Calculated properties

We ran HSE06 on Cs4Ge2Cl4IBr3 [Amm2] and found that its calculated minimum direct energy gap is 2.350 eV, its hole effective mass (harmonic mean over directions) is 0.299 m₀ and its median of the optical transition energies is 7.037 eV.
We ran HSE06 on Al5P2As2Sb [C2] and found that its calculated minimum direct energy gap is 2.227 eV.
When Ag15P4S16Cl3 [I-43d] (-3% biaxial strain in the (110) plane) is calculated with r²SCANh, the calculated minimum direct energy gap is 2.510 eV.
We ran HSE06 on GeS4Sn2Zn [Pm, no. 6] and found that its calculated minimum direct energy gap is 1.274 eV and its hole effective mass (harmonic mean over directions) is 0.542 m₀.
When Si3As4 [P-43m] is calculated with GW (G₀W₀@PBE), the calculated minimum direct energy gap is 0.891 eV.
When chalcopyrite CdP2Sn [I-42d, no. 122] (sheared by +1.5% between the [110] and [001] axes) is calculated with HISS, the calculated minimum direct energy gap is 1.644 eV, the E_strained − E_unstrained is 0.859 meV atom⁻¹ and the τ is 0.733 GPa. Experimentally, unstrained CdP2Sn (chalcopyrite, I-42d) has a band gap of 1.17 eV.
When 1T-HfSe2 (-1.5% [11-20] uniaxial strain, lateral dimensions fixed) is calculated with LDA, the calculated minimum direct energy gap is 1.270 eV. In the lab, unstrained HfSe2 (1T, P-3m1) shows a smallest direct gap of 2.02 eV (reflectivity).
When AlF6Sb [R-3, no. 148] is calculated with HSE06, the calculated minimum direct energy gap is 6.054 eV.
When ordered CdS0.875Se0.125 [P3m1, no. 156] is calculated with HSE06, the calculated minimum direct energy gap is 1.748 eV.
We ran evGW0@PBEsol on Ca2HN [P-3m1, no. 164] and found that its calculated minimum direct energy gap is 2.991 eV.
When AsF3O4Sn3 [R3, no. 146] (in the Sn3PO4F3 lattice) is calculated with HSE06, the calculated minimum direct energy gap is 4.520 eV.
We ran r²SCAN50 on CdCs2S2 [Ibam, no. 72] (+1.6% isotropic strain within the (010) plane) and found that its calculated minimum direct energy gap is 5.594 eV.
We ran PBEsol on PbRb2Sb2 [Ibam, no. 72] and found that its calculated minimum direct energy gap is 0.240 eV.
When ordered Y2Hf1.5Zr1.5O9 [Cm, no. 8] (at a pressure of 5 GPa) is calculated with HSE06, the calculated minimum direct energy gap is 4.519 eV and the hole effective mass (harmonic mean over directions) is 1.275 m₀.
When CuGaMgSe3 [Cm, no. 8] is calculated with HSE06, the calculated minimum direct energy gap is 1.363 eV.
We ran PBEsol+D3(BJ) on H3S2 [P1] and found that its calculated minimum direct energy gap is 3.455 eV.
We ran revM11 on Ag2GeTe4Zn [I-4, no. 82] and found that its calculated minimum direct energy gap is 4.799 eV.
We ran HSE06 on AlGa4N3P2 [C2, no. 5] and found that its calculated minimum direct energy gap is 2.412 eV and its hole effective mass (harmonic mean over directions) is 0.435 m₀.
We ran PBE0-1/3 on LuOSi [R-3m, no. 166] and found that its calculated minimum direct energy gap is 2.654 eV and its median of the optical transition energies is 5.829 eV.
When LiYO2 [P4/nmm] is calculated with DD-RSH-CAM, the calculated minimum direct energy gap is 4.292 eV and the median of the optical transition energies is 12.10 eV.
When a Br3ClGeRb2(100) slab [Immm, no. 71] (film 10.3 angstroms in thickness) is calculated with PBEsol, the calculated minimum direct energy gap is 1.476 eV.
We ran SCAN on CrN2 [P-6m2, no. 187] and found that its calculated minimum direct energy gap is 0.938 eV.
When ILaPt [P-3m1, no. 164] is calculated with HSE06+D3, the calculated minimum direct energy gap is 1.540 eV.
When scheelite LuNbO4 (+1% isotropic strain within the (001) plane) is calculated with PBEsol, the calculated minimum direct energy gap is 3.797 eV.